r2SCAN predicts that orthorhombic Ca2Co2Rh2IrB4 (Fmmm) has a quadrupole coupling size (Co) of 24.1 MHz, a highest NQR line (Co) of 5.06 MHz, a field gradient Vzz (Rh) of 12.7 ×10²¹ V/m², a field gradient's asymmetry (Rh) of 0.51, a field gradient Vzz (B) of 0.81 ×10²¹ V/m² and a field gradient's asymmetry (B) of 0.64.
PBEsol predicts that Al (Fm-3m) has an electron-phonon coupling constant λ of 0.415 and an electrons' mean free path at 300 K of 22.51 nm. As measured, it has an electron–phonon coupling constant of 0.38 (by McMillan's formula, inverted McMillan formula from Tc and the Debye temperature).
HSE06 gives rhombohedral NaAlSbH (R3m) a calculated band gap of 1.90 eV.
r2SCAN predicts that orthorhombic Ba2Cu3O5 (Cmmm) (for T = 300 K) has a median speed (heat carriers along the best direction) of 2.3 km/s and a median lifetime (heat carriers along the best direction) of 5.9 ps.
r2SCAN+U predicts that Cu2FeF6 (P21/c) has an elastic constant (C46) of 1.5 GPa.
HISS predicts that orthorhombic cobalt monoboride (Cmcm) has a lowest optical phonon at the zone centre (negative if imaginary) of 150.3 cm⁻¹.
r2SCAN+rVV10 gives monoclinic MnN2Se2 (C2/m) a net moment of 0.60 μB per atom.
r2SCAN predicts that NiGaS2 (R3m) has a reflectance (450 nm) of 25 %, a reflectance (550 nm) of 25 %, a reflectance (633 nm) of 26 % and a reflectance (650 nm) of 26 %.
r2SCAN gives hexagonal Hf3RhCu2Al3 (P-62m) a unscreened plasma energy of free electrons of 3.31 eV, a least unscreened plasma energy over polarisations of 2.75 eV, a lowest plasmon of 15.93 eV, a sunlight absorbed by an opaque piece of 46 %, a daylight through a 10 nm film of 28 % and a width of hyperbolic range of 0.00 eV.
r2SCAN with spin–orbit coupling predicts that La2MnAgC (P4/mmm) has a magnetic anisotropy constant of 0.24 MJ/m³ and a magnetic anisotropy energy of 0.17 meV per magnetic atom.
r2SCAN+rVV10 with HSE06 band edges predicts that Pnma TiSi(001) on R-3m Bi2Se3(0001) (remark: this method failed a lab check: a barrier's change between two metals on one substrate) has a hole barrier of 0.66 eV.
r2SCAN predicts that orthorhombic Y2FeNi (Amm2) has an electrons per atom (filled shells, Y 4d) of 2.1, a band centre from the Fermi level (filled shells, Y 4d) of -1.75 eV, an electrons per atom (filled shells, Fe 3d) of 6.7, a band centre from the Fermi level (filled shells, Fe 3d) of -2.71 eV, an electrons per atom (filled shells, Ni 3d) of 8.8 and a band centre from the Fermi level (filled shells, Ni 3d) of -2.14 eV.